Simulation summary

HSE06 predicts that NaLiSnAs2 in C2/m has a calculated band gap Eg of 0.5 eV.
r2SCAN predicts that Gd2Ge2O7 in P1 has a calculated band gap Eg of 4.1 eV.
PBEsol0 gives SnGe5SeTe5 in Cm ([001] axis strained uniaxially by +3%) (remark: doubtful: the cells may differ in a second way, such as a distortion that only some of them made, so their differences needn't come from the stated change) a calculated band gap Eg of 1.3 eV.
r2SCAN predicts that Ti4CrSb2 in I4/mcm has a calculated band gap Eg of 0.0 eV.
HSE06 predicts that SrCuZrS3 in Cmcm has a calculated band gap Eg of 0.0 eV.
r2SCAN+rVV10 predicts that Ca6As2PCl3 in C2/m has a calculated band gap Eg of 1.6 eV.
HSE06 gives CeTb2N3 in P-3m1 (remark: 4f levels left out) a calculated band gap Eg of 0.0 eV.
HSE06 predicts that BaSrZrS4 in I4mm has a calculated band gap Eg of 1.2 eV.
G0W0 with spin-orbit coupling gives Ga2Ge2O7 in C2/c a calculated band gap Eg of 5.7 eV.
DD-r2SCANH with spin-orbit coupling gives Mg2NbN3 in C2/c a calculated band gap Eg of 2.7 eV.
HSE06 gives Co5Si in Amm2 a calculated band gap Eg of 0.0 eV.
PBE0 predicts that Zn4S3Te in R3m ([0001] axis strained uniaxially by -4.5%) has a calculated band gap Eg of 2.1 eV.
HSE06 gives H4BN in Amm2 a calculated band gap Eg of 6.4 eV.
r2SCAN gives Cd3In2GaBi3S3 in Cm a calculated band gap Eg of 0.0 eV.
HSE06 gives Pb4GaTaO8 in Cmmm (2 GPa) a calculated band gap Eg of 2.7 eV.
PBEsol predicts that the (100) face of TaVO5 in P4/n (6.8 Å thick) has a calculated band gap Eg of 2.4 eV.
HSE06 predicts that rock salt NbC in Fm-3m (+1% biaxial strain parallel to (110)) has a calculated band gap Eg of 0.0 eV. As measured, unstrained NbC (Fm-3m) has a band gap of 0 eV (a metal, no gap).
HSE06 predicts that BaCu4S4 in P-3m1 has a calculated band gap Eg of 0.0 eV.
optB88-vdW predicts that Hf2PtSe6 in P-3m1 (at the lattice parameters of Hf2PtS6) has a calculated band gap Eg of 0.0 eV.
HSE06 predicts that CdAlNO in Pmc21 has a calculated band gap Eg of 1.9 eV.
HSE06 predicts that Ti3Ru2Pt in P4/mmm has a calculated band gap Eg of 0.0 eV.
HSE06 predicts that the (10-10) face of Ca2RuGa3 in P63/mmc (4.7 Å thick) has a calculated band gap Eg of 0.0 eV.
RS-DDH gives AlSb in F-43m (+2% uniaxial strain along [110]) a calculated band gap Eg of 1.5 eV. In experiments on unstrained AlSb (F-43m), the band gap is 1.63 eV (300 K).
r2SCAN predicts that LiCdInCl6 in P-31c has a calculated band gap Eg of 3.1 eV.
HSE06 predicts that C2H5N3O4S2 in P212121 has a calculated band gap Eg of 5.3 eV.
PBEsol gives NiAu2CuIn2 in P3m1 a calculated band gap Eg of 0.0 eV.
HSE06+D3 predicts that C14H14F2N2OZn in P-1 has a calculated band gap Eg of 2.8 eV.
r2SCAN predicts that Hf8C3N3S2 in P-3m1 has a calculated band gap Eg of 0.0 eV.
HSE06 predicts that Tl2Ba2PbCu2O8 in I4/mmm has a calculated band gap Eg of 1.1 eV.
DD-PBE0 gives H4SnP2F2 in C2/m (-3% biaxial strain parallel to (001)) a calculated band gap Eg of 3.0 eV.
HSE06 gives CuIn5S4Se4 in P-42m a calculated band gap Eg of 1.4 eV. In experiments on CuIn5S4Se4 (phase not stated), the band gap is 1.3 eV (film, spray-pyrolysed).
LDA predicts that LaLuCu2O2Te2 in P4mm (at the lattice parameters of LaLuCu2O2Se2) has a calculated band gap Eg of 1.1 eV.